Calculated properties

| Compound | Space group | Case | Theory | Remark | Result | lab value |
|---|---|---|---|---|---|---|
| Ag3Ni2RhO6 | C2/m | - | r²SCAN+U | - | states at the Fermi level 0.37 per eV per atom | - |
| Pb4ZrTi3O12 | I4mm | Pb on Zr's site | r²SCAN with HSE06 band edges | - | transition level above valence band (0/-2) 1.86 eV; transition level below conduction band (0/-2) 1.47 eV | - |
| Ti3SnC2 MAX phase (0001) | P63/mmc | - | r2SCAN meta-GGA | - | work function 4.86 eV | - |
| KMnVS3 | Cmcm | - | r2SCAN meta-GGA | - | energy above hull 61 meV/atom; cohesive energy 4.19 eV/atom; density 3.15 g/cm³ | - |
| YAmN2 | R-3m | - | r2SCAN meta-GGA | - | reflectance (450 nm) 33 %; reflectance (550 nm) 26 %; reflectance (633 nm) 25 %; reflectance (650 nm) 25 % | - |
| hexagonal InGaO3(11-20) on top of cubic BaSnO3(100) | - | - | r²SCAN+rVV10 with HSE06 band edges | - | valence offset (film less substrate) -0.192 eV; conduction offset (film less substrate) 0.521 eV | - |
| Cs3F2Br | P-3m1 | -1.5% biaxial strain in the (10-10) plane | DFT (PBEsol) | - | lowest optical phonon at the zone centre (negative if imaginary) 38.43 cm⁻¹; mean electronic relative permittivity 2.635; long-wavelength refractive index (mean over directions) 1.623 | - |
| Gd3Si5 contact on GaN(0001) | - | - | r²SCAN with HSE06 band edges | this method failed its lab check; 4f levels left out | electron barrier 0.67 eV; hole barrier 2.48 eV | - |
| SrCa2Si6 | C2/m | - | r2SCAN meta-GGA | - | mean Bader basin volume (Sr) 19.2 Å³; mean Bader basin volume (Ca) 14.7 Å³; mean Bader basin volume (Si) 25.1 Å³ | - |
| Ti2Ni5Ir | Pbam | - | r2SCAN meta-GGA | - | plasma frequency 2.83 eV; rms Fermi velocity 2.66 ×10⁵ m/s; resistivity times mean free path 20.4 ×10⁻¹⁶ Ω m²; lowest plasma frequency 2.54 eV; highest plasma frequency 3.10 eV; resistivity times mean free path along best axis 16.8 ×10⁻¹⁶ Ω m² | - |
| Cs3Tl(SeO3)2 | P-3m1 | - | r²SCAN shifted to the HSE06 gap + spin-orbit coupling | - | refractive index at long wavelengths 1.80; electronic permittivity 3.25; refractive index at 589 nm 1.85; birefringence at long wavelengths 0.092; birefringence at 589 nm 0.104; Abbe number 23 | - |
| B2NP | P-4m2 | -1% biaxial strain in the (001) plane | DFT (PBEsol) | - | volume 8.5 Å³/atom | - |
| Mg4NbPN6 | Cm | - | DFT (PBEsol) | - | lowest optical phonon at the zone centre (negative if imaginary) 174.2 cm⁻¹; mean electronic relative permittivity 5.135; long-wavelength refractive index (mean over directions) 2.266 | - |
| EuBi(PO4)2 | I-4m2 | - | r2SCAN meta-GGA | - | volume 12.9 Å³/atom | - |
| SrSn3O4 | P-62c | - | HSEsol | without LO-TO splitting | highest zone-center phonon frequency 671 cm-1 | - |
| SmPuSbI2 | P3m1 | - | r²SCAN+rVV10 | - | states at Fermi level with spin-orbit coupling 0.59 per eV per atom | - |
| Ce2HfVN5 | Cmc21 | - | r2SCAN meta-GGA | - | computed band gap 0.00 eV | - |
| ordered Ga0.25Al0.75P | Pmm2 | +1.5% biaxial strain in the (100) plane | GFN1-xTB (tight binding) | - | volume 22.1 Å³/atom | - |
| iron(III) oxyfluoride | P21/c | - | r²SCAN+U shifted to the HSE06 gap | - | refractive index at long wavelengths 1.98; electronic permittivity 3.92; refractive index at 589 nm 2.06; birefringence at long wavelengths 0.135; birefringence at 589 nm 0.169; Abbe number 16 | - |
| YHOS (010) | P21/m | 3.9 Å film | SCAN+rVV10 | - | surface electron affinity 1.81 eV | - |
| MgCd2ZnO4 | Cm | - | MN15-L | - | computed band gap 0.72 eV | - |
| Li2MgSbS4 | Imma | - | r2SCAN meta-GGA | - | states at the Fermi level per eV per atom of its element (Sb 5s) 0.47; states at the Fermi level per eV per atom of its element (Sb 5p) 0.026; states at the Fermi level per eV per atom of its element (S 3p) 0.34 | - |
| LaGaOSe2 | Pca21 | - | r²SCAN + spin-orbit coupling | - | undoped Seebeck coefficient (a, 900 K) 109 μV/K; undoped Seebeck coefficient (b, 900 K) 1103 μV/K; undoped Seebeck coefficient (c, 900 K) 53 μV/K | - |
| β-sodium monouranate | Pbca | - | r²SCAN + spin-orbit coupling | - | valence spin splitting 0.00 meV; valence spin splitting coefficient α 0.00 eV Å; conduction spin splitting 0.00 meV; conduction spin splitting coefficient α 0.00 eV Å | - |
| La2YRh | Pnma | - | r2SCAN meta-GGA | - | states at the Fermi level per eV per atom of its element (La 5d) 0.89; states at the Fermi level per eV per atom of its element (La 4f) 0.082; states at the Fermi level per eV per atom of its element (Y 4d) 0.85; states at the Fermi level per eV per atom of its element (Rh 4d) 0.24 | - |
| alpha-arsenic(III) telluride | - | - | r²SCAN+rVV10 | - | volume 29.3 Å³/atom | volume 28.25 Å³/atom (diffraction) |
| KNa2AgBr4 | Cmcm | - | r²SCAN+rVV10 | - | quadrupole coupling size (Na) 1.06 MHz; highest NQR line (Na) 0.540 MHz; field gradient Vzz (Ag) -1.66 ×10²¹ V/m²; field gradient's asymmetry (Ag) 0.26 | - |
| Zr2Pd2AlSb | I-42d | - | r2SCAN meta-GGA | - | field gradient Vzz (Zr) -3.89 ×10²¹ V/m²; field gradient's asymmetry (Zr) 0.91; quadrupole coupling size (Zr) 16.6 MHz; highest NQR line (Zr) 4.44 MHz; field gradient Vzz (Al) -0.177 ×10²¹ V/m²; field gradient's asymmetry (Al) 0.00 | - |
| AgSnNb2S4 | P-3m1 | - | r2SCAN meta-GGA | - | plasma frequency 3.41 eV; rms Fermi velocity 6.31 ×10⁵ m/s; resistivity times mean free path 32.1 ×10⁻¹⁶ Ω m²; lowest plasma frequency 1.65 eV; highest plasma frequency 4.01 eV; resistivity times mean free path along best axis 24.2 ×10⁻¹⁶ Ω m² | - |
| CsHoZnTe3 | Cmcm | - | r²SCAN+rVV10 | - | elastic constant (C44) 8.2 GPa; elastic constant (C55) 18.6 GPa; elastic constant (C66) 15.7 GPa | - |
| ordered Hg0.5Cd0.5Po | Pnma | - | HSE06+D3 | - | computed band gap 0.16 eV | - |
| K2Hg2Bi | Immm | - | r²SCAN+rVV10 | - | quadrupole coupling size (Bi) 473 MHz; highest NQR line (Bi) 78.3 MHz | - |